Tables give the atomic electron affinity of fluorine as 328 kJ/mol. What is the atomic electron affinity of bismuth? It is 91 kJ/mol.